Laboratory data

K2UCu3S5 (Cmcm, Z = 4, 153 K, diffraction) was studied experimentally, and its unit cell volume equals 951.8 Å³.
TiO2 (P42/mnm, 6 atoms per cell, diffraction) was studied experimentally, and its unit cell volume equals 62.45 Å³.
TiC (Fm-3m, Z = 4, diffraction) was studied experimentally, and its unit cell volume equals 81.07 Å³.
As measured, KNiCl3 (P63cm, 30 atoms per cell, diffraction) is found to have a unit cell volume of 714 Å³.
CoO (rock salt, Fm-3m, 8 atoms per cell, X-ray diffraction) was studied experimentally, and its unit cell volume equals 77.45 Å³.
As measured, W2Zr (C15 (Cu2Mg type), Fd-3m, 24 atoms per cell) is found to have a unit cell volume of 440.7 Å³.
Gd2Fe17 (Th2Zn17 type, R-3m, hexagonal axes, Z = 3) was studied experimentally, and its unit cell volume equals 784.8 Å³.
LiH4CN3 (P21/c, 36 atoms per cell, 100 K, diffraction) was studied experimentally, and its unit cell volume equals 289.4 Å³.
Fe2SiO4 (Fd-3m, 56 atoms per cell, powder) was studied experimentally, and its unit cell volume equals 558.3 Å³.
CrHgF6 (R-3, hexagonal axes, 24 atoms per cell, diffraction) was studied experimentally, and its unit cell volume equals 324.9 Å³.
ZnP2 (tetragonal, P41212, Z = 8) was studied experimentally, and its unit cell volume equals 477.8 Å³.
As measured, ZnH6C5NO5 (P21/c, 72 atoms per cell, 293 K, diffraction) is found to have a unit cell volume of 736.1 Å³.